Computed values

AlGa2 (space group Fm-3m) | WC | longitudinal acoustic velocity (polycrystalline average) 3.680 km s⁻¹ | aggregate shear-wave velocity V_S 0.801 km s⁻¹ | θ_D^el 101.0 K
B3HgO5 (space group P-1) | r2SCAN+rVV10 | crystal density 5.03 g cm⁻³ | cohesive energy 5.94 eV/atom
wurtzite GaN (space group P63mc), on the lattice of AlN | GW (G₀W₀@PBE) | calculated E_g 3.75 eV; vs expt.: unstrained GaN (wurtzite, P63mc): band gap = 3.5 eV
B2 AgCd | PET-OMAD-S (machine-learned potential) (remark: without LO-TO splitting) | highest optical phonon frequency at Γ 138 1/cm
Al3CoTi2 (space group P4/mmm) | r2SCAN | largest atom-resolved magnetic moment 0.71 μ_B | magnetic polarization J 0.00 T | abs(P(E_F)) 0.0 % | magnetic energy difference ΔE = E_other − E_FM (lowest-energy other order) -6 meV per magnetic atom
Pt3SiY2 (space group P21) | r2SCAN | crystal density 11.37 g cm⁻³ | ΔE vs. competing phases 37 meV per atom | cohesive energy 6.26 eV/atom | density of states at the Fermi energy 0.26 per eV per atom
BrCl2Li3 (space group P-3m1) | PBEsol, Reuss's bound at 300 K | PBEsol-calculated K_Reuss at 300 K 27 GPa
AlCaLi3Se2Te2 (space group Pnma) | r2SCAN+rVV10 | formation energy from the elements -1.33 eV/atom
CuIr (space group Pmmn) | r2SCAN | lowest ω_opt(Γ) (< 0 if imaginary) 96.26 1/cm
AlBeF5 (space group Cc) | r2SCAN+rVV10 | lowest Γ-point optical vibrational wavenumber 108 1/cm | maximum zone-center phonon frequency with LO-TO splitting 971 1/cm
B2NiSc2 (space group Cmmm) | r2SCAN | formation energy from the elements -0.62 eV/atom
Cl2O4Sr (space group C2/m) | r2SCAN+rVV10 | crystal density 3.53 g cm⁻³ | ΔE vs. competing phases 313 meV per atom | cohesive energy 3.26 eV/atom; vs expt.: Cl2O4Sr (phase not stated): density = 3.23 g/cm³ (298 K)
AsKO6Te (space group Imma) | r2SCAN+rVV10 | crystal density 4.86 g cm⁻³ | cohesive energy 4.06 eV/atom
O8Sr2Ti3 (space group C2/m) | r2SCAN, of the electrons alone, at long wavelengths | index of refraction (n) 2.086 | birefringence Δn 0.299
I6LaRbSr (space group P312) | r2SCAN+rVV10 | crystal density 3.98 g cm⁻³ | ΔE vs. competing phases 61 meV per atom | cohesive energy 3.52 eV/atom
O4RuV (space group Cmmm), under biaxial strain of +1% in the (001) plane | SevenNet-0 (machine-learned potential) (remark: doubtful: it relaxed to a cell whose proportions differ from the given one's by over 8%) | strain-induced change in total energy 1.290 meV per atom | average of the two in-plane principal stresses (tension taken as positive) 1.963 GPa
Nd2O3 (space group P-3m1), NM calculation | PBE | crystal density 7.09 g cm⁻³; vs expt.: Nd2O3 (hexagonal, P-3m1): density = 7.24 g/cm³ (298 K)
C4GeTa5 (space group R3m) | r2SCAN | crystal density 13.86 g cm⁻³ | ΔE vs. competing phases 40 meV per atom | cohesive energy 8.02 eV/atom | density of states at the Fermi energy 0.32 per eV per atom
3R-MoTe2 (space group R3m), 2D slab, 3L | rVV10 | cleavage energy 0.46 J m-2
delafossite CuO2Y (space group R-3m), +1% uniaxial deformation along [0001] | SevenNet-0 (machine-learned potential) | lowest ω_opt(Γ) (< 0 if imaginary) 118.6 1/cm
CCdNi3 (space group Pm-3m), same cell size and shape as MgCNi3 | AM05 | DOS within ~0.2 eV of E_F 0.799 states/eV per atom | largest single-site spin moment (m_max) 0.000 μ_B
O2Zr (space group P-3m1) | r2SCAN+D4 | formation energy from the elements -3.50 eV/atom; vs expt.: O2Zr (monoclinic, P21/c): formation enthalpy = -1101 kJ/mol, or -3.804 eV/atom
elpasolite BiCs2F6Na | r2SCAN+rVV10 | crystal density 5.43 g cm⁻³ | ΔE vs. competing phases -19 meV per atom | cohesive energy 3.97 eV/atom
KYS2 (space group R-3m) | PET-OMAD-S (machine-learned potential) | K_0 44 GPa
LiNa2SbSe3 (space group P212121) | r2SCAN+rVV10 | crystal density 3.83 g cm⁻³ | ΔE vs. competing phases 31 meV per atom | cohesive energy 3.09 eV/atom
FeO2Tl (space group I-42d) | r2SCAN | total magnetic moment per atom 0.00 μ_B/atom
Au2InSn (space group P3m1) | PBE (remark: doubtful) | DOS within ~0.2 eV of E_F 0.371 states/eV per atom
Bi2CaN2Sr5 (space group I4/mmm) | PBEsol | crystal density 5.694 g cm⁻³ | ⟨d_NN⟩ 2.747 Å | lattice constant a 7.323 Å | c 10.05 Å | average distance between Ca and its 2 nearest neighbours 2.433 Å | average distance between Sr and its 2 nearest neighbours 2.591 Å
GeO2 doped to 10^15.6 cm⁻³ with aluminum, grown at 1300 °C in 10^−2.5 bar of hydrogen with the anion chemical potential a fraction 0.4 of the way from the anion-poor to the anion-rich limit, and subsequently annealed at 700 °C | VASP (PBEsol with hybrid band edges) (remark: hydrogen from H2 or its compound with the anion, whichever gives it the lower chemical potential) | acceptor ionization energy 0.313 eV
Bi2Sb4Te9 (space group C2/m), sheet, 1 layer | PET-OMAD-S+D3(BJ) (machine-learned potential) | cleavage energy 0.76 J m-2
InTe, Cd substituting for In in a sheet, 1 in 18 | PET-OMat-S (machine-learned potential) | substitutional energy 0.33 eV
AgCo3CrSe5 (space group Pm) | r2SCAN | calculated min. direct gap 0.49 eV